DFT results

formula	space group	case	expt.	theory	remark	result
C10H26IKN2O6	P-1	conduction electrons	-	r²SCAN + spin-orbit coupling	-	peak relaxation-time-normalized power factor at 300 K 8.4 ×10¹⁰ W/(m K² s); peak relaxation-time-normalized power factor at 600 K 12 ×10¹⁰ W/(m K² s); peak relaxation-time-normalized power factor at 900 K 12 ×10¹⁰ W/(m K² s)
2H-TaS2	-	2D slab, 4-layer-thick film	-	r²SCAN+D3(BJ)	-	energy of cleavage 0.45 J/m2
Sr3MgGeN4	Pnna	at 600 K	-	r2SCAN	-	frequency at 50% cumulative lattice thermal conductivity for 100 nm grains 59 1/cm; frequency at 90% cumulative lattice thermal conductivity for 100 nm grains 312 1/cm
PdNiAuIn	Pmmm	ε_biax = -2% in the (001) plane	-	OFR2	-	electronic DOS in a window of about ±0.2 eV centered on the Fermi energy 0.282 states/eV per atom; energy relative to the unstrained structure 9.458 meV per atom; average in-plane stress (σxx + σyy)/2 (tensile > 0) -4.963 GPa
Ba2FeTaO6	Fm-3m	absolute temperature 600 K	-	r²SCAN+U	-	frequency below which phonons contribute 50% of κL 84 1/cm; frequency below which phonons contribute 90% of κL 325 1/cm
CsHgScF6	P312	-	-	r²SCAN shifted to the HSE06 gap	-	direct absorption edge (α = 1 μm⁻¹) 5.76 eV; calculated excess of the optical onset over the energy gap 0.33 eV; direct absorption edge (α = 10 μm⁻¹) 6.82 eV; direct absorption coefficient at 589 nm 0.00 per μm; maximum theoretical PV efficiency for a 0.5-micrometer-thick absorber (direct absorption only) 0.0 %
LiSrP	P63/mmc	-	-	r2SCAN	-	Li RMS displacement per axis at 298 K 0.131 Å; Sr RMS displacement per axis at 298 K 0.100 Å; P RMS displacement per axis at 298 K 0.093 Å
Rb3Pb2PuS6	C2/m	-	-	HSE06	-	calculated Eg 0.60 eV
ScAl3N4	Cm	-	-	r2SCAN	-	heat capacity per unit mass at 300 K 0.714 J/(g K)
NdZnAsO	P4/nmm	hole carriers	-	HSE06	-	absolute Seebeck coefficient S(T = 600 K) at doping level N = 1e+18 cm⁻³ 656 uV/K; absolute Seebeck coefficient S(T = 600 K) at doping level N = 1e+19 cm⁻³ 458 uV/K; absolute Seebeck coefficient S(T = 600 K) at doping level N = 1e+20 cm⁻³ 263 uV/K; absolute Seebeck coefficient S(T = 600 K) at doping level N = 1e+21 cm⁻³ 85 uV/K
Na2TiTeO6	R-3	-	-	PBEsol	-	frequency of the lowest Γ-point optical mode (negative values denote imaginary frequencies) 74.41 1/cm; mean electronic dielectric constant ε∞ 5.215; directionally averaged long-wavelength refractive index 2.284; ne − no 0.018
Nb2PdIn	Fm-3m	-	-	r2SCAN	-	formation energy per atom 0.12 eV per atom
PbNiSi2O6	C2/c	-	-	r²SCAN+U	-	mean atomic volume 11.7 Å^3/atom
(11-20) RbK5P2 surface	P3m1	t_film = 11.3 Å	-	HSE06	-	mean nearest-neighbour distance 3.264 Å; vertical distance between the film's topmost and bottommost nuclei 10.45 Å; minimum interatomic distance 3.114 Å
La3WO6Cl3	P63/m	absolute temperature 600 K	-	r2SCAN	-	median group velocity of heat-carrying phonons along the direction of lowest thermal conductivity 1.9 km s⁻¹; median lifetime of phonons carrying heat along the worst-conducting direction 5.7 ps
CaSiTeO6	P6322	-	-	r2SCAN	-	shear modulus μ 62 GPa; elastic modulus (E) 160 GPa
Ca2SnO4	Pnma	-	Ca2SnO4 (Pbam): band gap = 5.05 eV	LDA	-	calculated Eg 2.45 eV
PdSb2 contact to Si(100)	-	-	-	r2SCAN	-	interface energy per unit area 0.66 J/m2
Zr2Ge	I4/mcm	-	-	PBEsol	-	C33 243.5 GPa; C44 110.2 GPa; Γ-point frequency of the computational cell's topmost phonon branch 267.7 1/cm; ν (Hill average) 0.218; longitudinal wave velocity of the polycrystalline aggregate 5.862 km s⁻¹; vt (polycrystal) 3.520 km s⁻¹
LaRh2Cu3	P6/mmm	-	-	r2SCAN	-	width of the hyperbolic region 0.00 eV; average imaginary part of the interband relative permittivity (800–2500 nm) 45
K2NiF4-type Sr2VO4	-	-	Sr2VO4 (I4/mmm): band gap = 0.2 eV (film, optical conductivity)	HSE06	-	calculated smallest valence-to-conduction band separation at the same k-point 2.63 eV; volumetric mass density 5.20 g cm⁻³; decomposition energy ΔEd (compound minus competing phases) -16 meV per atom
stannite Cu2CdSnTe4	-	-	-	BEEF-vdW	-	mean atomic volume 32.1 Å^3/atom
CrRh4	I4/m	+1% uniaxial deformation along [100]	-	WC	-	electronic DOS in a window of about ±0.2 eV centered on the Fermi energy 1.127 states/eV per atom; near-EF spin polarization 16.64 %; largest single-site spin moment (m_max) 1.864 μB
ZnTe	-	interstitial H atom (H(i)), in the growth limit that most favours this defect	-	r²SCAN+rVV10 with HSE06 band edges	-	formation energy ΔEf with the Fermi level at the center of the bandgap 2.17 eV
KTlAgF6	C2	-	-	r2SCAN	-	site-projected magnetic moment of Ag 0.59 μB
Lu6YIn5O18	Cm	-	-	r²SCANh	-	mean atomic volume 13.6 Å^3/atom
Au6Zn12Ga	R-3	-	-	r2SCAN	-	(ρλ)_max (worst transport axis) 20.0 ×10⁻¹⁶ Ω m²
ZrNi2Ga contact to 3C-SiC(100)	-	-	-	r2SCAN	-	interface energy per unit area 1.09 J/m2
RbTbTe2	R-3m	-	-	r2SCAN	-	bulk modulus K 30 GPa
Sc(OH)Br2·5H2O	P-1	-	-	r²SCAN+rVV10	-	average partial charge on scandium by Bader partitioning 2.21 e; average partial charge on oxygen by Bader partitioning -1.25 e; average partial charge on hydrogen by Bader partitioning 0.61 e; average partial charge on bromine by Bader partitioning -0.71 e
VNi2P2	P-3m1	-	-	r2SCAN	-	formation energy per atom -0.63 eV per atom
(10-10) Hf5Sn3 surface	P63/mcm	-	-	r2SCAN	on (10−10), next to Hf	kinetic barrier to dissociative adsorption of CH4 gas with the r2SCAN meta-GGA 0.341 eV; activation barrier Ea for CH4(ads) dissociation calculated with the r2SCAN functional 0.46 eV; r2SCAN TS energy for CH4 dissociation relative to the gas-phase molecule and clean surface 0.34 eV